First-principles data

| Crystal | Space group | Case | Method | Remark | Result | experiment |
|---|---|---|---|---|---|---|
| Y3InSe6 | Cmc21 | - | AMSET without the carriers' screening of phonons (r2SCAN's bands fitted to HSE06's, with spin-orbit coupling) | - | AMSET hole drift mobility at T = 900 K 4 cm2/V·s; maximum p-type power factor at 900 K from AMSET 3.8 μW/(cm K²); Seebeck coefficient calculated with AMSET at 900 K and a hole concentration of 10¹⁹ cm⁻³ 436 uV/K; peak p-type ZT at 900 K with an assumed lattice thermal conductivity 0.31; μh (AMSET, 900 K, second-best axis) 2 cm2/V·s; hole POP scattering rate at 900 K (undoped crystal) 409.4 per ps | - |
| Sr2PI | P-3m1 | - | PET-OMat-S (machine-learned potential) | - | cell volume per atom 35.7 A^3/atom | - |
| Ba3CrO6 | Cmc21 | - | DFT-r2SCAN | - | average longitudinal optical (LO) phonon energy 35 meV | - |
| Hf3CoNi2Si3 | P3m1 | - | MACE-MPA-0 (machine-learned potential) | - | formation energy -0.44 eV/atom | - |
| Sr3Co2NbO9 | C2 | - | r2SCAN+U | has imaginary modes; may be too low, without LO-TO splitting | upper limit of the phonon spectrum 848 cm-1 | - |
| K2CaSn2S4 | C2/m | - | DFT-HSE06 | - | calculated Eg 1.60 eV | - |
| ScMn6Al6 | Imm2 | - | DFT-r2SCAN | - | 3d orbital population per Sc atom (occupied states) 1.9; barycentre of the filled part of the Sc 3d band referenced to the Fermi energy -1.87 eV; 3d orbital population per Mn atom (occupied states) 5.7; barycentre of the filled part of the Mn 3d band referenced to the Fermi energy -2.74 eV; 3p orbital population per Al atom (occupied states) 2.4; barycentre of the filled part of the Al 3p band referenced to the Fermi energy -3.31 eV | - |
| TlMoF4 | C2/c | - | r2SCAN+U | - | electron effective mass m* 0.59 m₀ | - |
| Cd0.5Mg0.5S0.9375Se0.0625/ZnS0.5Se0.4375Te0.0625 heterostructure, coherently strained to (001)-oriented GaAs | - | - | HSE06 with spin–orbit coupling | - | conduction band offset (ZnS0.5Se0.4375Te0.0625 relative to Cd0.5Mg0.5S0.9375Se0.0625) 0.313 eV; valence band offset (Cd0.5Mg0.5S0.9375Se0.0625 relative to ZnS0.5Se0.4375Te0.0625) -0.879 eV; calculated band gap of Cd0.5Mg0.5S0.9375Se0.0625 3.009 eV; calculated band gap of ZnS0.5Se0.4375Te0.0625 2.443 eV | - |
| YbZnPb | P63mc | electrons | r2SCAN with spin–orbit coupling | The undoped crystal's own electrons and holes change the coefficient by 10 μV/K or more up to 10²¹ per cm³ at 300 K, up to 10²¹ at 600 K and up to 10²¹ at 900 K, and the second set's often at heavier doping and lower temperature too. Those values hang on the overlap, and on giving electrons and holes the same relaxation time. r2SCAN can close a real gap | Seebeck coefficient (1e+18 cm⁻³ doping, 600 K) -69 uV/K; Seebeck coefficient (1e+19 cm⁻³ doping, 600 K) -69 uV/K; Seebeck coefficient (1e+20 cm⁻³ doping, 600 K) -68 uV/K; Seebeck coefficient (1e+21 cm⁻³ doping, 600 K) -59 uV/K | - |
| Sr3SeO6 | P21/c | - | DFT-r2SCAN | - | hole eff. mass (b direction) 7.8 m₀; effective mass of holes at 5° to the a-axis 9.1 m₀; hole effective mass at 5 degrees from the direction perpendicular to the ab plane 14 m₀ | - |
| γ-GaSe | R3m | +0.8% uniaxial strain along [1-100] | PET-OMat-S+D3(BJ) (machine-learned potential) | - | cell volume per atom 24.6 A^3/atom | unstrained GaSe (P63/mmc): volume = 24.13 Å³/atom (diffraction) |
| C54 TiGe2 | Fddd | - | DFT-r2SCAN | - | unscreened plasma frequency 5.0 eV; r.m.s. band velocity at the Fermi level 0.69 ×10⁶ m/s; spin-summed density of states at the Fermi energy 0.32 per eV per atom; dimensionless electron–phonon coupling (EPC) strength λ 0.30; λtr 0.31; λtr-weighted median phonon energy 21 meV | - |
| zirconium digermanide (ZrGe2) | Cmcm | - | DFT-r2SCAN | - | phonon free energy at 50 K 31 meV atom⁻¹; phonon free energy at 100 K 28 meV atom⁻¹; phonon free energy at 200 K 11 meV atom⁻¹; phonon free energy at 298 K -17 meV atom⁻¹; phonon free energy at 600 K -147 meV atom⁻¹; phonon free energy at 1000 K -377 meV atom⁻¹ | - |
| RbSbTeO6 | P312 | - | DFT-r2SCAN | - | modulus of rigidity (G) 27.8 GPa; E 71.7 GPa; ν 0.29; theoretical density 4.69 g/cm3; bulk modulus of elasticity 42.2 GPa; elastic anisotropy (universal index) 3.3 | - |
| TlAg2InBr6 | R3 | - | r2SCAN+rVV10 shifted to the HSE06 gap | - | RI at 589 nm (polarization ⊥ c) 2.21; refractive index at 589 nm for light polarized along c 2.20 | - |
| Li2AgZnF6 | P1 | - | DFT-r2SCAN | - | electron effective mass m* 28.00 m₀ | - |
| Zr3Cu2 | P4/mmm | - | DFT-r2SCAN | - | interband contribution to ε2 at 3 eV 11; interband contribution to ε2 at 5 eV 10 | - |
| praseodymium oxysulfide (Pr2O2S) | P-3m1 | - | DFT-r2SCAN | - | one-dimensional rms displacement of Pr atoms at 298 K 0.066 Å; one-dimensional rms displacement of O atoms at 298 K 0.079 Å; one-dimensional rms displacement of S atoms at 298 K 0.079 Å | - |
| Ca3Ag2Si4O14 | C2/c | - | DFT-r2SCAN | - | energy above the convex hull 63 meV atom⁻¹; crystal binding energy relative to isolated atoms 5.56 eV/atom; theoretical density 3.87 g/cm3 | - |
| tetragonal HfSiS(001)/orthorhombic ZnAs(100) | - | - | r2SCAN+rVV10 | - | shortest film–substrate distance 2.86 Å; interfacial dipole 0.12 eV | - |
| zinc-blende ZnSe | F-43m | interstitial H | r2SCAN with HSE06 band edges | - | (−/+) charge transition level above the VBM 1.63 eV; (−/+) charge transition level below the CBM 0.78 eV | - |
| orthorhombic CaBr2(100)/C54 RuAl2(101) heterojunction | - | - | r2SCAN+rVV10 with HSE06 band edges | - | valence band offset (CaBr2 relative to RuAl2) -3.16 eV; conduction band offset (CaBr2 relative to RuAl2) 2.13 eV | - |
| CaSiTeO6 | P-31c | - | DFT-r2SCAN | - | electric field gradient Vzz at Ca -2.06 ×10²¹ V/m²; EFG asymmetry parameter η at the Ca site 0.00; absolute value of eQV_zz/h at the calcium nucleus 2.03 MHz; highest pure quadrupole resonance frequency of calcium 0.435 MHz; electric field gradient Vzz at Si 0.29 ×10²¹ V/m²; EFG asymmetry parameter η at the Si site 0.00 | - |
| YAs on ZnS(001) | - | - | DFT-r2SCAN | - | interface energy -0.58 J m⁻² | - |
| LaAu3Ga7 | R-3c | - | DFT-r2SCAN | - | cell volume per atom 18.8 A^3/atom | - |
| Rb2TaOCl5 | I4mm | - | r2SCAN+rVV10 | - | 4p orbital population per Rb atom (occupied states) 6.0; occupied Rb 4p band centre relative to the VBM -8.74 eV; 5d orbital population per Ta atom (occupied states) 2.7; occupied Ta 5d band centre relative to the VBM -3.05 eV; 2p orbital population per O atom (occupied states) 4.7; occupied O 2p band centre relative to the VBM -2.10 eV | - |
| CaB2C2 | P4/mbm | - | DFT-r2SCAN | - | absolute value of eQV_zz/h at the boron nucleus 2.50 MHz; highest pure quadrupole resonance frequency of boron 1.25 MHz; electric field gradient Vzz at C 2.76 ×10²¹ V/m²; EFG asymmetry parameter η at the C site 0.05 | - |
| RuGa2 | Fddd | - | vdW-DF2 | - | unit-cell edge length a 4.972 Å; b lattice parameter 8.661 Å; length of lattice vector c 8.894 Å | a = 8.19, c = 8.712 Å (orthorhombic TiSi2 type, ceramic, powder XRD, on the paper's own axes) |
| HfCo4Ir | F-43m | - | DFT-r2SCAN | - | μ0M 1.09 T; spin polarization at the Fermi level -32 % | - |
| Tm(OH)2Cl | Pnma | - | r2SCAN+D4 | 4f moments left out | net magnetic moment μ 0.00 μB/atom | - |
| Ti4VN5 | I4/m | - | DFT-r2SCAN | - | net magnetic moment μ 0.00 μB/atom | - |